Computed values

Crystal  Symmetry  System  Functional  Remark  Result  measured
C8H16N2NiS2  C2/c  -  r2SCAN+rVV10  -  field gradient Vzz (N) -6.37 ×10²¹ V/m²; field gradient's asymmetry (N) 0.01; quadrupole coupling size (N) 3.15 MHz; highest NQR line (N) 2.37 MHz; field gradient Vzz (Ni) -14.9 ×10²¹ V/m²; field gradient's asymmetry (Ni) 0.13  -
ZnS0.4375Te0.5625/AlAs0.3125P0.5625Sb0.125 heterojunction (substrate: Ge(110))  -  -  HSE06+SOC  -  hole barrier from the first layer into the second 0.082 eV; computed first layer's gap 2.045 eV; computed second layer's gap 1.739 eV  -
wurtzite InN  P63mc  -  DFT (PBE)  -  elastic constant C33 206 GPa; elastic constant C44 47.4 GPa; elastic constant C66 53.8 GPa  InN (P63mc): C33 265 GPa (film, grazing-incidence inelastic x-ray scattering), C44 55 GPa (film, grazing-incidence inelastic x-ray scattering), C66 58 GPa (film, grazing-incidence inelastic x-ray scattering)
Fm-3m LaMg3(110) on Ia-3 Lu2O3(110)  -  -  r2SCAN+rVV10  this method failed a lab check: work of separation  work of separation 1.43 J/m²  -
Na2SrZn2S4  C2/m  -  r2SCAN shifted to the HSE06 gap  -  refractive index at long wavelengths 2.06; electronic permittivity 4.22; refractive index at 589 nm 2.13; birefringence at long wavelengths 0.088; birefringence at 589 nm 0.098; Abbe number 18  -
MgMnO(PO4)  Cc  -  r2SCAN+U  -  mean phonon frequency (Mg) 291 cm-1; mean phonon frequency (Mn) 279 cm-1; mean phonon frequency (P) 642 cm-1; mean phonon frequency (O) 503 cm-1  -
1L-WS2 on an Os(0001) electrode  -  -  r2SCAN+rVV10 with HSE06 band edges  this method failed a lab check: a barrier's change between two contacts, against spectra  electron barrier 0.688 eV; hole barrier 1.379 eV  -
tetragonal MoSi2(110)/tetragonal InGaP2(100) [zincblende (110)]  -  -  r2SCAN+rVV10  -  shortest distance across 2.27 Å; interface dipole -0.692 eV  -
YTa3S6  P6322  -  r2SCAN+rVV10  -  magnetic moment 0.0 μB per atom  -
Al2SeO6  Pnnm  p-type transport  HSE06+SOC  -  Seebeck coefficient at 900 K (doping 1e+18 per cm³) 722 μV/K; Seebeck coefficient at 900 K (doping 1e+19 per cm³) 524 μV/K; Seebeck coefficient at 900 K (doping 1e+20 per cm³) 328 μV/K; Seebeck coefficient at 900 K (doping 1e+21 per cm³) 146 μV/K  -
Y3Pd3Ga8  Immm  -  r2SCAN meta-GGA  -  density 7.51 g/cm³; energy above competing phases -1 meV/atom; cohesive energy 4.16 eV/atom; states at Fermi level 0.37 per eV per atom  -
tetragonal AlGaAs2(100) [zincblende (110)]/orthorhombic RbO(001)  -  -  r2SCAN+rVV10  -  work of separation 0.41 J/m²; shortest distance across 3.55 Å; interface dipole 3.01 eV  -
AlB2N3  Imm2  -0.5% uniaxial strain along [010]  HSEsol  -  computed smallest direct gap 4.681 eV  -
Ru2SiO7  P21  -  r2SCAN+rVV10  -  volume 12 Å³ per atom  -
Cd2HgZn2Se5  R3m  -  GAM  -  volume 29 Å³ per atom  -
DyPdAl  Pnma  -  r2SCAN meta-GGA  metallic, and in good metals electrons carry most of the heat  bulk over shear modulus 2.99; longitudinal sound speed 4.27 km/s; transverse sound speed 2.05 km/s; mean sound speed 2.31 km/s; Debye temperature 255 K; minimum lattice thermal conductivity 0.64 W/(m K)  -
V9TiRe2  Cmmm  -  DFT (PBEsol)  -  density of states within about 0.4 eV of the Fermi level 1.250 states/eV per atom; shear modulus (Hill average) 60.37 GPa; Young's modulus (Hill average) 166.0 GPa; highest zone-centre vibration of the computed cell 299.2 cm⁻¹; energy of mixing from V3Re and V3Ti in the P4/mmm structure -2.781 meV/atom; Poisson's ratio (Hill average) 0.375  -
MgScRhO4  Imma  at 300 K  r2SCAN meta-GGA  -  frequency below which heat is carried (50%) 78 cm-1; frequency below which heat is carried (90%) 179 cm-1  -
LaRh  Cmcm  -  MACE-MPA-0 (a learned potential that was trained on PBE), at its own relaxed structure and not DFT's  -  formation energy -0.8 eV per atom  formation enthalpy -113 kJ/mol (298 K, high temperature calorimetry)
orthorhombic perovskite neodymium cobaltite  -  -  r2SCAN+U  -  strongest infrared line 484 cm-1; strongest infrared line's intensity 524 km/mol; total infrared intensity 4723 km/mol; highest polar longitudinal frequency 674 cm-1  -
Tl2AsHSe4  P1  -  r2SCAN+rVV10  -  electrons per atom (filled shells, H 1s) 0.6; band centre from the valence band top (filled shells, H 1s) -5.56 eV; electrons per atom (filled shells, Se 4p) 4.3; band centre from the valence band top (filled shells, Se 4p) -2.48 eV  -
Ga4AlN2As3  R3m  -  SevenNet-l3i5 (machine-learned potential)  -  volume 18 Å³ per atom  -
Mo2O3  R-3c  neutral O vacancy, O-rich  r2SCAN+U  -  formation energy 5.3 eV  -
SrMnTi(PO4)3  Cc  -  r2SCAN+U  -  electron effective mass 1.60 electron masses  -
strontium pyroniobate (Sr2Nb2O7)  Cmc2_1  electrons as charge carriers  HSE06+SOC  -  highest power factor over relaxation time (300 K) 5.5 ×10¹⁰ W/(m K² s); highest power factor over relaxation time (600 K) 15 ×10¹⁰ W/(m K² s); highest power factor over relaxation time (900 K) 25 ×10¹⁰ W/(m K² s)  -
Ba2PdCuAl6  R-3m  -  r2SCAN meta-GGA  -  shear modulus 40.4 GPa; Young's modulus 99.9 GPa; Poisson ratio 0.24; density 4.42 g/cm³; hydrostatic bulk modulus 62.9 GPa; universal anisotropy index 0.33  -
rubidium hexabromotitanate(IV) (Rb2TiBr6)  Fm-3m  Sb_Ti, 1 in 4  DD-RSH-CAM  -  computed gap between filled and empty levels 1.766 eV; net spin moment of the cell 1 μB; largest spin moment on one atom 0.214 μB  -
BaZn2O3  Cmcm  -  r2SCAN meta-GGA  -  volume 13 Å³ per atom  -
MgFe3O(PO4)3  P2_1/m  -  r2SCAN+U  -  mean Bader charge (Mg) 1.81 e; mean Bader charge (Fe) 2.01 e; mean Bader charge (P) 3.89 e; mean Bader charge (O) -1.50 e  -
Ba2Mn2As2O  C2/m  -  r2SCAN and PBEsol+U  -  strongest infrared line 480 cm-1; strongest infrared line's intensity 1263 km/mol; total infrared intensity 2843 km/mol; highest polar longitudinal frequency 527 cm-1  -
Zn(N3)2  P21/c  (001) surface, ending in N over N, N (out of 3 N), N, 2 N (out of 3 N), Zn and N, from the bulk band edges  HSE06 hybrid DFT  -  surface electron affinity 3.0 eV  -
AgPd3O6  Cmmm  -  r2SCAN meta-GGA  -  field gradient Vzz (Ag) 10.3 ×10²¹ V/m²; field gradient's asymmetry (Ag) 0.82  -